First-principles data

We ran r²SCAN+rVV10 with HSE06 band edges on In vacancy in Cu2InGaTe2Se2 [C2] and found that its number of unpaired electrons (q = -2) is 1 and its number of unpaired electrons (q = -3) is 0.00. When Ti2Ru5GeB2 [P4/mbm] is calculated with HSE06, the calculated energy band gap is 0.0 eV. We ran r²SCAN shifted to the HSE06 gap on Sr2PdRhO6 [C2/m] and found that its calculated absorption onset energy minus bandgap is 0.32 eV, its direct absorption onset at α = 10 μm⁻¹ is 1.46 eV, its direct contribution to the absorption coefficient at 589 nm is 59 per μm and its ideal solar cell efficiency for a 0.5 μm thick absorber with direct absorption only is 23.4 %. We ran linear response in r²SCAN on monoclinic Dy2PdGa3 [No. 8] and found that its electron-phonon coupling constant λ is 0.43. We ran r2SCAN on orthorhombic Ni5Zn6 [No. 71] and found that its bandwidth of hyperbolic dispersion is 0.00 eV and its interband ε2 averaged over 800–2500 nm is 37. When tetragonal Ga2Se2Te [No. 109] (uniaxial strain ∥ [001]: -1%) is calculated with AM05, the average volume per atom is 29 Å³ per atom. Experiment gives unstrained Ga2Se2Te (I41md) a volume of 28.26 Å³/atom (diffraction). We ran r2SCAN on Nb5Cu4Si4 [I4/m] and found that its Cu–Si nearest-neighbor distance is 2.32 angstrom and its Nb–Si nearest-neighbor distance is 2.60 angstrom. We ran PBEsol on tetragonal Na2BaSrSb2 [No. 115] and found that its lowest q = 0 optical phonon frequency ν_opt (minus sign if imaginary) is 53.33 cm⁻¹, its ε∞ (isotropic average) is 6.958 and its directionally averaged long-wavelength refractive index is 2.638. We ran r²SCAN+rVV10 on cubic Cs2YCuBr6 [No. 225] and found that its energy above the convex hull is 29 meV per atom, its cohesive energy (E_coh) is 3.67 eV/atom and its ρ_calc is 4.64 g/cc. When orthorhombic Mn2(SO3)(OH)2 [No. 62] is calculated with HSE06, the largest magnitude of the magnetisation integrated over one Mn-centred atomic sphere is 4.26 μB. When orthorhombic Mn2Pd7Au3(013) [No. 69] is calculated with r2SCAN, the work function φ is 5.0 eV. We ran r2SCAN on Ag2TiF7 [C2/c] and found that its n-type DOS effective mass is 19 m_0, its effective conduction band density of states (300 K) is 2.1e+21 cm⁻³, its energy separation to the next conduction band of the same spin is 2.52 eV, its hole effective mass mh* is 5.1 m_0, its m*_DOS,h is 6.4 m_0 and its Nv at 300 K is 4e+20 cm⁻³. When CoPd9Zn2 [P4/mmm] is calculated with r2SCAN, the ħω_p is 3.82 eV, the Fermi-surface rms average of vF is 2.84 ×10⁵ m/s, the resistivity–mean free path product (ρλ) is 11.6 ×10⁻¹⁶ Ω m², the min. plasma freq. is 2.36 eV, the maximum plasma frequency is 4.37 eV and the figure of merit ρλ along the optimal transport axis is 9.19 ×10⁻¹⁶ Ω m². When LiBaVF6 [C2] is calculated with r²SCAN+U shifted to the HSE06 gap, the real part of the refractive index at 589 nm with the electric field 15° off the a axis is 1.47, the index of refraction along b at a wavelength of 589 nm is 1.48 and the principal index of refraction at λ = 589 nm with vibration direction 15° from c is 1.49. We ran r²SCAN+SOC on orthorhombic Co2Ge [No. 62] and found that its magnetic anisotropy energy density is 0.36 MJ/m³, its MAE is 0.038 meV per magnetic atom, its μ₀H_K is 1.5 T, its magnetic hardness parameter is 1.15, its theoretical maximum energy product is 69 kJ/m³ and its spin magnetization is 0.59 T. We ran r2SCAN on triclinic BaSc2(SeO3)4 [No. 2] and found that its energy above the convex hull is 0.0 meV per atom, its cohesive energy (E_coh) is 4.85 eV/atom and its ρ_calc is 4.05 g/cc. We ran r2SCAN on orthorhombic TiTaNbW [No. 35] and found that its density of states at the Fermi level with spin-orbit coupling is 1.20 per eV per atom and its SOC-corrected cohesive energy is 6.51 eV/atom. When CaMgGe2O6 [C2/c] (at 600 K) is calculated with r2SCAN, the frequency at which the normalised accumulated lattice thermal conductivity for 100 nm crystallites reaches 50% is 86 cm⁻¹ and the frequency at which the normalised accumulated lattice thermal conductivity for 100 nm crystallites reaches 90% is 284 cm⁻¹. When orthorhombic YOsB4 [No. 55] is calculated with r2SCAN, the density of states at the Fermi level with spin-orbit coupling is 0.14 per eV per atom and the SOC-corrected cohesive energy is 6.73 eV/atom. When tetragonal PuIn3 [No. 123] is calculated with HSE06 (remark: not the ground state), the calculated energy band gap is 0.0 eV. When rhombohedral Ag4PbP10 [No. 160] is calculated with r2SCAN, the calculated energy band gap is 0.4 eV. We ran r²SCAN+U on orthorhombic Ag2NiPO4 [No. 31] and found that its number of electrons in occupied 4d states per Ag atom is 9.9, its mean energy of the filled silver 4d states measured from the Fermi level is -3.74 eV, its number of electrons in occupied 3d states per Ni atom is 8.2, its mean energy of the filled nickel 3d states measured from the Fermi level is -4.72 eV, its number of electrons in occupied 3p states per P atom is 1.0 and its mean energy of the filled phosphorus 3p states measured from the Fermi level is -7.49 eV. We ran r2SCAN on rhombohedral LaYCo6 [No. 160] and found that its La 5d partial density of states at the Fermi level per eV per La atom is 0.44, its La 4f partial density of states at the Fermi level per eV per La atom is 0.077, its Y 4d partial density of states at the Fermi level per eV per Y atom is 0.37 and its Co 3d partial density of states at the Fermi level per eV per Co atom is 0.80. When tetragonal LaCoSi3 [No. 107] is calculated with r2SCAN, the absolute value of the nuclear quadrupole coupling constant of cobalt is 22.5 MHz and the highest NQR transition frequency for Co is 4.82 MHz.